Task: estimate the r²SCAN result for monoclinic CuGeF$_6$ (No. 14).
Answer: band-gap shift per unit pressure -13.6 meV/GPa, calculated volume deformation potential of the band gap a$_V$ 0.64 eV, logarithmic derivative of the magnetic moment with respect to volume 0.01 and B 47.2 GPa

Task: estimate the r²SCAN result for α-aluminum orthoarsenate.
Answer: band-gap shift per unit pressure 48.9 meV/GPa, calculated volume deformation potential of the band gap a$_V$ -1.67 eV, calculated volume deformation potential of the minimum direct band gap -1.98 eV and B 34.2 GPa
In the lab, it shows a bulk modulus of 36 GPa (low-quartz type, single crystal, single-crystal X-ray diffraction in diamond-anvil cell).

Q: What does r²SCAN give for LuScO3 (Pnma)?
A: The band-gap shift per unit pressure is 8.2 meV/GPa, the calculated volume deformation potential of the band gap a$_V$ is -1.45 eV, the calculated volume deformation potential of the minimum direct band gap is -1.63 eV and the B is 177 GPa.

Task: estimate the r2SCAN+rVV10 result for monoclinic ScInS$_3$ (No. 11).
Answer: band-gap shift per unit pressure -183 meV/GPa, calculated volume deformation potential of the band gap a$_V$ 5.20 eV and B 28.4 GPa

Q: What does r²SCAN give for trigonal TlAs$_2$O$_6$ (No. 162)?
A: The band-gap shift per unit pressure is -81.8 meV/GPa, the calculated volume deformation potential of the band gap a$_V$ is 6.98 eV, the calculated volume deformation potential of the minimum direct band gap is 4.98 eV and the B is 85.3 GPa.

Q: What does r²SCAN give for tetragonal CaCu$_2$O$_4$ (No. 88)?
A: The band-gap shift per unit pressure is 11.5 meV/GPa, the calculated volume deformation potential of the band gap a$_V$ is -1.44 eV, the calculated volume deformation potential of the minimum direct band gap is -2.27 eV and the B is 125 GPa.

Task: estimate the r²SCAN result for MgB12C2 (C2/c).
Answer: band-gap shift per unit pressure 1.1 meV/GPa, calculated volume deformation potential of the band gap a$_V$ -0.27 eV, calculated volume deformation potential of the minimum direct band gap -0.40 eV and B 236 GPa

Task: estimate the r2SCAN+U result for triclinic Ca$_2$TaVO$_6$ (No. 2).
Answer: band-gap shift per unit pressure -12.5 meV/GPa, calculated volume deformation potential of the band gap a$_V$ 2.24 eV, calculated volume deformation potential of the minimum direct band gap 2.12 eV, logarithmic derivative of the magnetic moment with respect to volume 0.26 and B 178 GPa

Q: What does r2SCAN+U give for Mg2CrWO6 (P21/c)?
A: The band-gap shift per unit pressure is 4.1 meV/GPa, the calculated volume deformation potential of the band gap a$_V$ is -0.80 eV, the calculated volume deformation potential of the minimum direct band gap is 0.03 eV, the logarithmic derivative of the magnetic moment with respect to volume is 0.14 and the B is 196 GPa.

Q: What does r2SCAN+U give for orthorhombic Sr$_3$Fe$_2$O$_5$ (No. 65)?
A: The band-gap shift per unit pressure is -8.9 meV/GPa, the calculated volume deformation potential of the band gap a$_V$ is 0.74 eV, the calculated volume deformation potential of the minimum direct band gap is 0.57 eV, the logarithmic derivative of the magnetic moment with respect to volume is 0.06 and the B is 82.8 GPa.

Task: estimate the r²SCAN result for K2Ag(CO3)2 (C2/m).
Answer: band-gap shift per unit pressure 7.4 meV/GPa, calculated volume deformation potential of the band gap a$_V$ -0.18 eV, calculated volume deformation potential of the minimum direct band gap -0.34 eV, logarithmic derivative of the magnetic moment with respect to volume -0.17 and B 24.3 GPa

Task: estimate the r²SCAN result for monoclinic Sr$_2$PtSnO$_6$ (No. 14).
Answer: band-gap shift per unit pressure 25.0 meV/GPa, calculated volume deformation potential of the band gap a$_V$ -4.21 eV, calculated volume deformation potential of the minimum direct band gap -4.21 eV and B 168 GPa

Task: estimate the r²SCAN result for 15R-carborundum.
Answer: band-gap shift per unit pressure 0.7 meV/GPa, calculated volume deformation potential of the band gap a$_V$ -0.17 eV, calculated volume deformation potential of the minimum direct band gap -0.56 eV and B 228 GPa
Measurements on SiC (R3m) find a bulk modulus of 224 GPa (15R, XRD). Measurements on SiC (3C, F-43m) find a pressure slope of the gap of -3.4 meV/GPa (indirect gap, linear coefficient, optical absorption).

Task: estimate the r2SCAN+rVV10 result for hexagonal BaAgP (No. 194).
Answer: band-gap shift per unit pressure -4.0 meV/GPa, calculated volume deformation potential of the band gap a$_V$ 0.23 eV, calculated volume deformation potential of the minimum direct band gap -3.38 eV and B 57.5 GPa

Task: estimate the r²SCAN result for orthorhombic strontium gallate (No. 40).
Answer: band-gap shift per unit pressure 18.9 meV/GPa, calculated volume deformation potential of the band gap a$_V$ -1.58 eV, calculated volume deformation potential of the minimum direct band gap -1.58 eV and B 83.9 GPa

Task: estimate the r²SCAN result for monoclinic Rb$_2$Ca$_2$Si$_3$O$_9$ (No. 7).
Answer: band-gap shift per unit pressure 69.5 meV/GPa, calculated volume deformation potential of the band gap a$_V$ -4.43 eV, calculated volume deformation potential of the minimum direct band gap -4.38 eV and B 63.6 GPa

Task: estimate the r²SCAN result for trigonal LaCu$_2$InO$_4$ (No. 164).
Answer: band-gap shift per unit pressure 46.4 meV/GPa, calculated volume deformation potential of the band gap a$_V$ -5.14 eV, calculated volume deformation potential of the minimum direct band gap -6.15 eV and B 111 GPa

Task: estimate the r2SCAN+rVV10 result for triclinic Rb$_4$In$_2$S$_5$ (No. 2).
Answer: band-gap shift per unit pressure 19.4 meV/GPa, calculated volume deformation potential of the band gap a$_V$ -0.41 eV, calculated volume deformation potential of the minimum direct band gap -0.41 eV and B 21.1 GPa

Q: What does r2SCAN+rVV10 give for triclinic C$_6$H$_{15}$ClN$_2$S (No. 2)?
A: The band-gap shift per unit pressure is -25.6 meV/GPa, the calculated volume deformation potential of the band gap a$_V$ is 0.34 eV, the calculated volume deformation potential of the minimum direct band gap is 0.38 eV and the B is 13.1 GPa.

Q: What does r²SCAN give for trigonal AlSiO$_3$ (No. 162)?
A: The band-gap shift per unit pressure is 20.1 meV/GPa, the calculated volume deformation potential of the band gap a$_V$ is -3.29 eV and the B is 164 GPa.

Q: What does r²SCAN give for trigonal cadmium monoxide (No. 156)?
A: The band-gap shift per unit pressure is -1.1 meV/GPa, the calculated volume deformation potential of the band gap a$_V$ is 0.11 eV, the calculated volume deformation potential of the minimum direct band gap is 0.11 eV and the B is 106 GPa.
In the lab, CdO (halite, Fm-3m) shows a bulk modulus of 148 GPa (static compression).

Task: estimate the r2SCAN+U+rVV10 result for monoclinic C$_4$H$_{12}$N$_2$O$_{10}$P$_2$V$_2$ (No. 14).
Answer: band-gap shift per unit pressure 25.7 meV/GPa, calculated volume deformation potential of the band gap a$_V$ -1.13 eV, calculated volume deformation potential of the minimum direct band gap -1.12 eV, logarithmic derivative of the magnetic moment with respect to volume 0.05 and B 43.9 GPa

Q: What does r2SCAN+rVV10 give for triclinic C$_6$H$_7$N$_2$NaO$_6$ (No. 2)?
A: The band-gap shift per unit pressure is -5.0 meV/GPa, the calculated volume deformation potential of the band gap a$_V$ is 0.11 eV, the calculated volume deformation potential of the minimum direct band gap is 0.11 eV and the B is 21.6 GPa.

Q: What does r²SCAN give for Sr2NdCu2GaO7 (Ima2) (remark: 4f levels left out; 4f moments left out)?
A: The band-gap shift per unit pressure is 2.2 meV/GPa, the calculated volume deformation potential of the band gap a$_V$ is -0.28 eV, the calculated volume deformation potential of the minimum direct band gap is -0.70 eV, the logarithmic derivative of the magnetic moment with respect to volume is 0.18 and the B is 125 GPa.

Q: What does r²SCAN give for Na4BeAlSi4O12Cl (I-4)?
A: The band-gap shift per unit pressure is 62.1 meV/GPa, the calculated volume deformation potential of the band gap a$_V$ is -3.85 eV, the calculated volume deformation potential of the minimum direct band gap is -3.60 eV and the B is 61.9 GPa.
In experiments on it, the bulk modulus is 62 GPa (tugtupite).

Task: estimate the r²SCAN result for trigonal Ba$_2$(BO$_3$)Br (No. 164).
Answer: band-gap shift per unit pressure 14.0 meV/GPa, calculated volume deformation potential of the band gap a$_V$ -0.63 eV, calculated volume deformation potential of the minimum direct band gap -0.63 eV and B 45.3 GPa

Task: estimate the r²SCAN result for monoclinic Cu$_2$GeO$_3$ (No. 9).
Answer: band-gap shift per unit pressure 16.6 meV/GPa, calculated volume deformation potential of the band gap a$_V$ -1.20 eV, calculated volume deformation potential of the minimum direct band gap -0.94 eV and B 72.6 GPa

Q: What does r2SCAN+rVV10 give for Sr2MgAsP (Cmc21)?
A: The band-gap shift per unit pressure is -30.2 meV/GPa, the calculated volume deformation potential of the band gap a$_V$ is 1.35 eV and the B is 44.8 GPa.

Q: What does r²SCAN give for SrSi7N10 (Pc)?
A: The band-gap shift per unit pressure is 30.4 meV/GPa, the calculated volume deformation potential of the band gap a$_V$ is -4.97 eV, the calculated volume deformation potential of the minimum direct band gap is -6.94 eV and the B is 164 GPa.

Q: What does r²SCAN give for rhombohedral Ba$_6$Bi$_2$Al$_{12}$O$_{27}$ (No. 146)?
A: The band-gap shift per unit pressure is 20.8 meV/GPa, the calculated volume deformation potential of the band gap a$_V$ is -1.83 eV, the calculated volume deformation potential of the minimum direct band gap is -1.78 eV and the B is 87.9 GPa.

Q: What does r2SCAN+U give for trigonal NiMn(SeO$_4$)$_2$ (No. 164)?
A: The band-gap shift per unit pressure is -7.8 meV/GPa, the calculated volume deformation potential of the band gap a$_V$ is 0.70 eV, the calculated volume deformation potential of the minimum direct band gap is 0.70 eV, the logarithmic derivative of the magnetic moment with respect to volume is 0.06 and the B is 90.3 GPa.

Q: What does r2SCAN+U give for rhombohedral TiVO$_3$ (No. 148)?
A: The band-gap shift per unit pressure is -11.7 meV/GPa, the calculated volume deformation potential of the band gap a$_V$ is 2.21 eV, the calculated volume deformation potential of the minimum direct band gap is 1.75 eV, the logarithmic derivative of the magnetic moment with respect to volume is 0.58 and the B is 189 GPa.